First-principles data

* monoclinic Tl$_{2}$Mn$_{2}$InS$_{6}$ (C2/m, no. 12): r2SCAN energy above hull 34 meV/atom, cohesive energy 3.50 eV/atom, states at Fermi level 0.34 per eV per atom, unenhanced Sommerfeld coefficient 8.8 mJ/(mol K²), density 5.41 g/cm³, formation energy with spin-orbit coupling -0.680 eV/atom
* monoclinic Y$_{6}$Mg$_{2}$C (C2/m, no. 12): r2SCAN energy above hull 8 meV/atom, cohesive energy 4.16 eV/atom, states at Fermi level 0.43 per eV per atom, unenhanced Sommerfeld coefficient 9.09 mJ/(mol K²), density 3.95 g/cm³
* monoclinic SrCuRuO$_{5}$ (C2/c, no. 15): r2SCAN+U energy above hull 95 meV/atom, states at Fermi level 0.42 per eV per atom, unenhanced Sommerfeld coefficient 8.00 mJ/(mol K²), density 5.49 g/cm³
* Gd2IrAl4Ge2 (I4/mmm): r2SCAN energy above hull 0.0 meV/atom, cohesive energy 4.99 eV/atom, states at Fermi level 0.22 per eV per atom, unenhanced Sommerfeld coefficient 4.59 mJ/(mol K²), density 7.21 g/cm³, formation energy with spin-orbit coupling -0.842 eV/atom
* rhombohedral CrB$_{2}$ (R$\bar{3}$m, no. 166): r2SCAN energy above hull 13 meV/atom, cohesive energy 5.63 eV/atom, states at Fermi level 0.31 per eV per atom, unenhanced Sommerfeld coefficient 2.19 mJ/(mol K²), density 5.25 g/cm³; vs lab value: CrB2 (P6/mmm): Sommerfeld coefficient 12.99 mJ/(mol K²) (at a low temperature, from the heat capacity, on a single crystal), density 5.22 g/cm³ (pycnometry)
* tetragonal Ca$_{2}$MgPd$_{4}$Ge$_{3}$ (P$\bar{4}$m2, no. 115): r2SCAN energy above hull 42 meV/atom, cohesive energy 4.12 eV/atom, states at Fermi level 0.51 per eV per atom, unenhanced Sommerfeld coefficient 11.9 mJ/(mol K²), density 6.53 g/cm³
* trigonal BiInIrO$_{6}$ (P$\bar{3}$1c, no. 163): r2SCAN energy above hull 60 meV/atom, cohesive energy 4.36 eV/atom, states at Fermi level 0.04 per eV per atom, unenhanced Sommerfeld coefficient 0.90 mJ/(mol K²), density 8.43 g/cm³, formation energy with spin-orbit coupling -1.104 eV/atom
* monoclinic HfZrNiSi2 (C2/m, No. 12): r2SCAN energy above hull 13 meV/atom, cohesive energy 6.13 eV/atom, states at Fermi level 0.60 per eV per atom, unenhanced Sommerfeld coefficient 7.05 mJ/(mol K²), density 8.13 g/cm³, formation energy with spin-orbit coupling -0.926 eV/atom
* tetragonal Sr$_{2}$RhPd$_{3}$Ge$_{4}$ (P$\bar{4}$m2, no. 115): r2SCAN energy above hull 42 meV/atom, cohesive energy 4.40 eV/atom, states at Fermi level 0.55 per eV per atom, unenhanced Sommerfeld coefficient 12.9 mJ/(mol K²), density 7.57 g/cm³
* orthorhombic Sc$_{4}$As$_{3}$P (Cmmm, no. 65): r2SCAN energy above hull 4 meV/atom, cohesive energy 5.13 eV/atom, states at Fermi level 0.11 per eV per atom, unenhanced Sommerfeld coefficient 2.00 mJ/(mol K²), density 4.50 g/cm³
* rhombohedral AgSb$_{2}$TeSe$_{3}$ (R$\bar{3}$m, no. 166): r2SCAN+rVV10 energy above hull 78 meV/atom, cohesive energy 2.91 eV/atom, states at Fermi level 0.43 per eV per atom, unenhanced Sommerfeld coefficient 7.07 mJ/(mol K²), density 5.94 g/cm³, formation energy with spin-orbit coupling -0.139 eV/atom
* hexagonal GdCo$_{3}$Ga$_{2}$ (P6/mmm, no. 191): r2SCAN energy above hull 81 meV/atom, cohesive energy 4.27 eV/atom, states at Fermi level 0.66 per eV per atom, unenhanced Sommerfeld coefficient 9.24 mJ/(mol K²), density 8.76 g/cm³